Simulation summary

ReC₂ (space group P6₃/mmc) | GGA-PBEsol | density of states within about 0.2 eV of the Fermi energy 0.384 states/eV per atom
rutile RuO₂ | GGA-PBE | density of states within about 0.2 eV of the Fermi energy 0.558 states/eV per atom
Al₂Ni (space group P-3m1) | RPBE | density of states within about 0.2 eV of the Fermi energy 0.404 states/eV per atom | avg. Fermi velocity v_F 6.067 10⁵ m/s
TiHfCN (space group P3m1), cell parameters taken from HfMoCN | r²SCAN | density of states within about 0.2 eV of the Fermi energy 0.563 states/eV per atom | avg. Fermi velocity v_F 3.230 10⁵ m/s | direction-averaged ω_p 4.108 eV | basal-plane Drude plasma energy ħω_p 3.790 eV | c-axis unscreened plasma energy 4.681 eV | direction-averaged resistivity scaling figure of merit (ρ_0λ) 11.16 10⁻¹⁶ Ω m²
InAuO₂ (space group P6₃/mmc) | GGA-PBEsol (remark: doubtful) | density of states within about 0.2 eV of the Fermi energy 0.065 states/eV per atom
Mo (space group Im-3m) | GGA-PBEsol | density of states within about 0.2 eV of the Fermi energy 0.622 states/eV per atom | avg. Fermi velocity v_F 8.043 10⁵ m/s | shear modulus (VRH average) 128.7 GPa | E_VRH 334.8 GPa | elastic stiffness constant C11 497.2 GPa | elastic stiffness constant C12 171.3 GPa; vs experiment: shear modulus 125.6 GPa, Young's modulus 320 GPa (fiber), C11 463.7 GPa (bcc, 298 K), C12 172.4 GPa (bcc, single crystal, 298 K)
hexagonal NbB₂, biaxial ε_∥ = +1%, (11-20) plane | r²SCAN | density of states within about 0.2 eV of the Fermi energy 0.345 states/eV per atom | avg. Fermi velocity v_F 8.256 10⁵ m/s | direction-averaged ω_p 8.566 eV | direction-averaged resistivity scaling figure of merit (ρ_0λ) 6.085 10⁻¹⁶ Ω m² | strain energy E_s 3.585 meV/atom | mean in-plane normal stress in the tension-positive convention 6.155 GPa
CsCl-type OsZr | GGA-PBE | density of states within about 0.2 eV of the Fermi energy 0.199 states/eV per atom
MoTiS₂Te₂ (space group P-6m2), ε_biax = +1.5% in the (0001) plane, all other strains zero | rev-vdW-DF2 | density of states within about 0.2 eV of the Fermi energy 0.701 states/eV per atom | strain energy E_s 3.461 meV/atom | mean in-plane normal stress in the tension-positive convention 1.632 GPa
Ag3In (space group P-3m1) | optB86b-vdW | density of states within about 0.2 eV of the Fermi energy 0.302 states/eV per atom | avg. Fermi velocity v_F 10.87 10⁵ m/s
B19 TiPt (space group Pmma) | WC | density of states within about 0.2 eV of the Fermi energy 0.989 states/eV per atom | avg. Fermi velocity v_F 3.379 10⁵ m/s
antifluorite SnMg₂ (space group Fm-3m) | PW91+SOC | density of states within about 0.2 eV of the Fermi energy 0.091 states/eV per atom
PdTe2 (space group P-3m1) | r²SCAN | density of states within about 0.2 eV of the Fermi energy 0.454 states/eV per atom | avg. Fermi velocity v_F 6.499 10⁵ m/s | direction-averaged ω_p 5.331 eV | basal-plane Drude plasma energy ħω_p 5.479 eV | c-axis unscreened plasma energy 5.024 eV | direction-averaged resistivity scaling figure of merit (ρ_0λ) 13.97 10⁻¹⁶ Ω m²; vs experiment: plasma energy 4.5 eV (in the basal plane, 10 K, infrared reflectivity)
GaAuY (space group P6₃/mmc) | r²SCAN | density of states within about 0.2 eV of the Fermi energy 0.413 states/eV per atom
Ir₂Sb (space group Fm-3m) | GGA-PBEsol | density of states within about 0.2 eV of the Fermi energy 0.326 states/eV per atom | avg. Fermi velocity v_F 9.923 10⁵ m/s | shear modulus (VRH average) 68.72 GPa | E_VRH 186.7 GPa | elastic stiffness constant C11 322.7 GPa | elastic stiffness constant C12 168.8 GPa
VZrC₂ (space group P4/mmm) | LDA | density of states within about 0.2 eV of the Fermi energy 0.460 states/eV per atom | avg. Fermi velocity v_F 4.086 10⁵ m/s
HfNbCN (space group P3m1) | r²SCAN | density of states within about 0.2 eV of the Fermi energy 0.149 states/eV per atom | shear modulus (VRH average) 160.3 GPa | E_VRH 404.8 GPa | elastic stiffness constant C11 550.1 GPa | elastic stiffness constant C12 172.8 GPa | elastic stiffness constant C13 127.0 GPa
Sc₂CO (space group P-6m2) | GGA-PBE | density of states within about 0.2 eV of the Fermi energy 0.067 states/eV per atom
TaW2 (space group Fmmm), (001) surface, 6.7 Å film | GGA-PBE | density of states within about 0.2 eV of the Fermi energy 0.923 states/eV per atom
AlNbWC (space group P-6m2) | LDA | density of states within about 0.2 eV of the Fermi energy 0.379 states/eV per atom
Os (space group P6₃/mmc), P = 1.5 GPa | r²SCAN | density of states within about 0.2 eV of the Fermi energy 0.552 states/eV per atom | avg. Fermi velocity v_F 8.247 10⁵ m/s | direction-averaged ω_p 8.646 eV | basal-plane Drude plasma energy ħω_p 8.116 eV | c-axis unscreened plasma energy 9.618 eV | direction-averaged resistivity scaling figure of merit (ρ_0λ) 5.571 10⁻¹⁶ Ω m²
CaAl2Si2 (space group P-3m1), on the lattice of SrAl2Si2 | GGA-PBEsol | density of states within about 0.2 eV of the Fermi energy 0.127 states/eV per atom | direction-averaged ω_p 1.722 eV | c-axis unscreened plasma energy 1.027 eV | direction-averaged resistivity scaling figure of merit (ρ_0λ) 81.50 10⁻¹⁶ Ω m² | in-plane ρ_0 × λ (⊥ c) 63.44 10⁻¹⁶ Ω m² | ρ × λ parallel to the c axis 189.1 10⁻¹⁶ Ω m²
TaVC (space group P3m1) | optB86b-vdW | density of states within about 0.2 eV of the Fermi energy 0.387 states/eV per atom | avg. Fermi velocity v_F 2.560 10⁵ m/s
AlB₃N₃P (space group P3m1) | PBE+D3(BJ) | density of states within about 0.2 eV of the Fermi energy 0.094 states/eV per atom